Simulation summary

Formula & Symmetry & Case & Theory & Remark & Result & experiment \\
\hline
BP grown at 1100 °C (anion share 0) with Si at a doping level of 10^17.5 cm⁻³ & - & - & r2SCAN & - & log10 of the free hole concentration p in cm⁻³ 17.38; thermal ionisation energy of the acceptor 0.0762 eV; log10 of the compensating charge concentration in cm⁻³ 12.59; supersaturation in energy terms -0.765 eV & - \\
Si2GeSn & P3m1 & -2.25% uniaxial strain along [1-100], other dimensions held & GFN1-xTB (tight binding) & - & min. optical phonon freq. at Γ (imag. as negative) 44.47 cm^-1 & - \\
Ga2BAs3 & No. 119 & - & PBE & - & average volume per atom 20.3 Å3/atom & - \\
TcIr3PtBe3 & P4mm & - & r2SCAN & - & reflectivity at 58.4 nm (TDDFT) 31.6 %; reflectivity at 30.4 nm (TDDFT) 1.29 %; TD-DFT optical penetration depth δp at λ = 58.4 nm 4.9 nm; TD-DFT optical penetration depth δp at λ = 30.4 nm 16.8 nm & - \\
TiMoAl6 & P4/mmm & - & r2SCAN & - & shear modulus 106 GPa; elastic modulus 251 GPa & - \\
bismuth telluride & No. 166 & nanosheet, 1-layer-thick film & LDA (VWN) & doubtful: it includes the strain energy of another functional's geometry & cleaving energy 0.31 J/m² & - \\
K4YAc6Cl25 (potassium yttrium actinium chloride) & No. 6 & - & HSEsol & - & calculated smallest valence-to-conduction band separation at the same k-point 5.26 eV; density 4.09 g/cc; energy above the convex hull of competing phases 35 meV/atom & - \\
SnS, doped with 10^20.1 cm⁻³ Na and 10^19.8 cm⁻³ Sb, grown at 420 °C with anion share 1 & - & - & HSE (33% exact exchange) defect energies in mass action & in holes, at the solubility limit & base-10 logarithm of the doping limit per cm³ 19.21 & - \\
InGaSSe & P3m1 & sheet, 2 layers & PBE+D3(BJ) & - & cleaving energy 0.31 J/m² & - \\
Mn2FeOF5 & No. 113 & - & r2SCAN+U & - & FM stabilisation energy against the most favourable competing order -82 meV per magnetic atom & - \\
MnVO(AsO4) & No. 15 & - & r2SCAN & - & density 4.49 g/cc; energy above the convex hull of competing phases 122 meV/atom; cohesive energy per atom 5.06 eV per atom & - \\
Rb2LiYBr6 & I4/m & - & r2SCAN & - & maximum zone-center phonon frequency without the nonanalytic correction 226 cm^-1; position of the strongest Raman peak between 120 and 400 cm⁻¹ 175 cm^-1; Raman scattering efficiency of the strongest peak in the 120–400 cm⁻¹ range 60.1 10⁻⁹ per cm and steradian; total Raman efficiency S_tot in the 120–400 cm⁻¹ window without LO lines 65.6 10⁻⁹ per cm and steradian; peak area of the strongest Raman mode in the 120–400 cm⁻¹ region normalized to the area of the entire spectrum 27 % & - \\
PbF4 & I4/mmm & sheet, 3 layers & LDA & - & cleaving energy 0.48 J/m² & - \\
ThC4 (thorium carbide) & No. 164 & - & r2SCAN & - & ΔEf -0.08 eV per atom & - \\
CaIrSi3 (calcium iridium silicide) & No. 107 & - & PET-OMat & - & MLIP-predicted thermal pressure coefficient αK_T at room temperature 3.28 MPa/K & - \\
BaSi6ON8 & No. 58 & - & G0W0 from r2SCAN, before the exciton & - & calculated QP gap Eg (G₀W₀, no e–h interaction) 5.66 eV & - \\
HfMoN2 & P-6m2 & - & PBEsol & - & direction-averaged ρλ 9.157 10⁻¹⁶ Ω m²; resistivity–mean free path product in the basal plane 8.377 10⁻¹⁶ Ω m²; (ρλ)_c 11.25 10⁻¹⁶ Ω m²; Poisson's ratio (Voigt–Reuss–Hill average) 0.313; polycrystalline longitudinal sound velocity 6.419 km/s; transverse sound velocity vt of the polycrystalline aggregate 3.351 km/s & - \\
Li3AlMo2O6 (lithium aluminum molybdenum oxide) & No. 1 & - & r2SCAN+U & - & density 4.88 g/cc & - \\
KAuC3 (potassium gold carbide) & No. 164 & - & r2SCAN+rVV10 & - & calculated band gap 0.00 eV & - \\
CuAlF6 (copper aluminum fluoride) & No. 14 & - & PBE & - & average volume per atom 11.8 Å3/atom & - \\
rock salt zirconium carbide & No. 225 & - & PBEsol & - & B0 237 GPa & bulk modulus 223 GPa (rock salt, single crystal, from measured single-crystal elastic constants) \\
VReCl6 (vanadium rhenium chloride) & No. 146 & transition: Néel & PBE+U linear response, mean field & - & mean-field T_N from linear-response exchange constants 360 K & - \\
Ca3MoO6 & R-3 & - & r2SCAN & - & density 3.76 g/cc; energy above the convex hull of competing phases -1 meV/atom; cohesive energy per atom 5.83 eV per atom & - \\
NaSnF3 & R3c & - & HSE06 & - & calculated smallest valence-to-conduction band separation at the same k-point 5.18 eV & - \\
CaAgSb (calcium silver antimonide) & No. 62 & - & a calculation of effective masses (r2SCAN on HSE06's structure, without spin-orbit coupling) & - & minimum eigenvalue of the hole effective-mass tensor 0.09 m₀; hole effective mass in the heaviest direction 0.70 m₀; splitting between the top two valence bands at the VBM 0.30 eV; minimum CB to CB+1 separation ΔE_min around the CBM 0.00 eV; smallest separation ΔE_min to the next band for near-edge hole states 0.23 eV; average effective mass of the heavier carrier (r2SCAN) 0.54 m₀ & hole mass 0.5 m_e (polycrystal, 323 K, Seebeck and Hall data) \\
yttrium disilicide & No. 191 & - & r2SCAN, from the Fermi surface & - & mean plasma frequency 7.08 eV & - \\
CaMg6ZrB4 (calcium magnesium zirconium boride) & No. 156 & - & r2SCAN & - & magnetization M 0.00 μ_B/atom & - \\
Tl2C2O5 & No. 5 & - & r2SCAN & - & density 5.41 g/cc; energy above the convex hull of competing phases 58 meV/atom; cohesive energy per atom 4.95 eV per atom & - \\
TaW2N3 (tantalum tungsten nitride) & No. 187 & - & PBEsol & - & density 15.96 g/cc; avg. NN distance rNN 2.188 Å; unit-cell parameter a 2.875 Å; c 8.587 Å; avg. NN distance at the W site (6 neighbors) 2.185 Å & - \\
YNiSi (yttrium nickel silicide) & No. 194 & - & r2SCAN, from the optical spectrum & - & plasma frequency ωp of the free electrons 5.05 eV & - \\
fcc platinum & - & - & BLYP & - & density of states N(E) averaged over approximately EF ± 0.2 eV 2.063 states/eV per atom; average Fermi velocity 3.648 10⁵ m/s; orientationally averaged unscreened plasma frequency 7.958 eV; direction-averaged ρλ 3.787 10⁻¹⁶ Ω m² & plasma energy 6.6 eV (300 K, infrared Drude fit) \\
PbTeI6 & No. 146 & gap: HSE06, wavelength: 589, thickness: 500 & an independent-particle absorption spectrum with spin-orbit coupling (PBE, with HSE06's shift) & - & calculated energy of the absorption threshold above the fundamental gap, including spin–orbit interaction 0.09 eV; spread of the absorption onset energy E_onset between polarisations (with SOC) 0.00 eV; linear absorption coefficient at a wavelength of 589 nm including spin-orbit effects 14.44 per μm; upper limit of solar power conversion efficiency (PCE) for a 500 nm film with SOC included 24.8 %; refractive index n at 589 nm (with SOC) 4.40; SOC-included refractive-index anisotropy Δn at 589 nm 0.242 & - \\